C44: theory against experiment

Ni2MnGa (Fm-3m). Calculations give 45.59 GPa with CHGNet 0.3.0 (machine-learned potential), 120.7 GPa with MACE-MPA-0 (machine-learned potential), 124.7 GPa with PBEsol, 121.1 GPa with r2SCAN and 114.3 GPa with PET-OMat-S (machine-learned potential). In the lab it is 102 GPa (ultrasonic velocities at room temperature) and 103 GPa (L2_1 austenite, single crystal, 300 K, near-stoichiometric, ultrasound).

CaMoO4 (I41/a). Calculations give 36.03 GPa with LDA and 33.18 GPa with PET-OMat-S+D3(BJ) (machine-learned potential). In the lab it is 36.9 GPa (single crystal, 293 K).

spessartine garnet Mn3Al2Si3O12. Calculations give 84.7 GPa with LDA, 91.7 GPa with HSE06, 80.5 GPa with PBEsol, 94.4 GPa with LAK, 91.8 GPa with PBE0, 91.5 GPa with r2SCAN, 91.9 GPa with SCAN and 77.7 GPa with PBE. In the lab it is 95.2 GPa (spessartite, garnet, single crystal, 298 K, 95 mol% spessartite).

spinel ZnFe2O4 (Fd-3m). Calculations give 101 GPa with HSE06, 101 GPa with PBE0, 90.3 GPa with r2SCAN, 75.7 GPa with PBE+D3, 75.2 GPa with revPBE, 108 GPa with r²SCAN0, 75.6 GPa with PBE and 90.3 GPa with r²SCAN+D3. Experiment gives 75.9 GPa (single crystal, 0 K, ultrasound velocity).